First-principles data

Compound & Symmetry & Case & Method & Remark & Result & observed \\
\hline
AlBN$_2$ & R3m, No. 160 & - & DFT (LDA) & - & cell volume per atom 8.0 A^3/atom & - \\
lithium-doped CuInSe$_2$ with a dopant concentration of 10^18 cm⁻³, grown at 650 °C with anion and copper shares of 1 and 0.75 respectively & - & - & HSE with 33% exact exchange & - & acceptor transition level relative to the VBM 0.0386 eV; supersaturation Δμ -0.698 eV & - \\
InGaAlP$_3$ & Cm, No. 8 & uniaxial [010] strain of +0.5% & DFT (PBEsol) & - & directionally averaged hole effective mass (harmonic mean) 0.240 m0; strain energy per atom 0.181 meV atom⁻¹; axial stress under uniaxial loading (tensile positive) 0.560 GPa & - \\
NH5VSe2O7 & P21/m & - & DFT (r2SCAN) & - & net spin moment 0.00 μB per atom & - \\
Zr$_2$BeP$_2$ & P6$_3$/mmc, No. 194 & - & rev-vdW-DF2 & - & theoretical density 5.45 g cm⁻³; E$_{hull}$ (compound itself excluded from the hull) 84 meV atom⁻¹; D(E$_F$) 0.26 per eV per atom & - \\
TaS$_2$Br$_2$ & P$\bar{1}$, No. 2 & - & r²SCAN+rVV10 & - & energy per unit area required to peel a layer from the bulk 14.2 meV Å⁻² & - \\
VWC & I$\bar{4}$m2, No. 119 & - & DFT (PBEsol) & - & minimum optical phonon frequency ω$_{min}$ at the Γ point (imaginary modes negative) 125.2 cm⁻¹; phonon contribution to the basal-plane electrical resistivity at 300 K 32.63 μΩ cm; c-axis resistivity due to electron-phonon scattering at 300 K 117.7 μΩ cm; λ$_{ep}$ 0.574; electron mean free path at 300 K 2.873 nm & - \\
BaLaTi$_2$O$_6$ & Fm$\bar{3}$m, No. 225 & - & DFT (PBE) & - & shear elastic modulus 95.7 GPa; E 243 GPa & - \\
B1 hafnium mononitride & - & - & PET-OMAD-S (machine-learned potential) & - & cell volume per atom 11.4 A^3/atom & volume 11.53 Å³/atom (diffraction) \\
SmSI & Pmmn & - & DFT (PBE) & - & E$_{form}$ -1.82 eV/atom & - \\
ordered Hf$_{0.25}$Zr$_{0.75}$N & P4/mmm, No. 123 & - & PET-OMat-S (machine-learned potential) & - & bulk modulus 240 GPa & - \\
Na$_3$SrNiGe & P2$_1$/m, No. 11 & - & DFT (r2SCAN) & - & theoretical density 2.64 g cm⁻³; E$_{hull}$ (compound itself excluded from the hull) 65 meV atom⁻¹; atomization energy per atom 2.47 eV/atom; D(E$_F$) 0.52 per eV per atom & - \\
rock-salt CoO & Fm-3m & - & hybrid DFT (HSE06) & - & net spin moment 0.00 μB per atom & - \\
ScInN2 & P4/mmm & (110) surface, 4.6 Å film & DFT (PBEsol) & - & surface formation energy 1.03 J/m2 & - \\
Sc$_2$HfHg$_3$C$_2$ & P$\bar{3}$m1, No. 164 & - & r²SCAN+rVV10 & - & theoretical density 10.53 g cm⁻³; E$_{hull}$ (compound itself excluded from the hull) -16 meV atom⁻¹; atomization energy per atom 4.72 eV/atom; D(E$_F$) 0.35 per eV per atom & - \\
ZnSe (zinc(II) selenide) & - & -2.4% biaxial (001) strain at constant perpendicular cell length & rSCAN & - & calculated minimum direct band gap 2.067 eV & ZnSe (F-43m): band gap 2.7 eV (p-type) \\
crystal of BAs grown at anion share 1 and a temperature of 900 °C, with beryllium doping of 10^18.75 per cm³ & - & - & HSE (25% exact exchange, 33% in cubic BN) defect energies in mass action & in holes, at the solubility limit & doping limit in cm⁻³ (log10) 18.97 & - \\
RbNaHfF6 & F-43m & - & DFT (r2SCAN) & - & net spin moment 0.00 μB per atom & - \\
Sc$_2$Ir$_6$C & Fm$\bar{3}$m, No. 225 & - & DFT (r2SCAN) & - & solar absorptance of a flat surface 45 %; −ε$_1$/ε$_2$ at 633 nm 0.00; R at 633 nm 49 %; visible light transmittance of a film 10 nm thick 16 %; difference in reflectivity between polarization directions at a wavelength of 633 nm 0 points; avg. imaginary dielectric constant from band-to-band transitions (800–2500 nm) 24.0 & - \\
BaMn2Sb2 & I4/mmm & - & DFT (r2SCAN) & - & shear elastic modulus 21 GPa; E 53 GPa & - \\
ordered Sn$_{0.5}$Si$_{1.5}$Ge$_3$Pb & P31m, No. 157 & (0001) plane strained biaxially by -2.4% & DFT (LDA) & doubtful & strain energy per atom 13.95 meV atom⁻¹ & - \\
AlN (aluminum nitride) & F$\bar{4}$3m, No. 216 & (110) surface plane, 6.2 Å slab & DFT (PBE) & - & calculated minimum direct band gap 2.757 eV & AlN (F-43m): smallest direct gap 5.93 eV (film, spectroscopic ellipsometry) \\
MgSnSiO$_5$ & Amm2, No. 38 & +2.4% uniaxial deformation along [001], cell otherwise fixed & DFT (r2SCAN) & doubtful & directionally averaged hole effective mass (harmonic mean) 2.766 m0 & - \\
Na5O2Cl & I4/mcm & - & r²SCAN+rVV10 & - & E$_{form}$ -1.46 eV/atom & - \\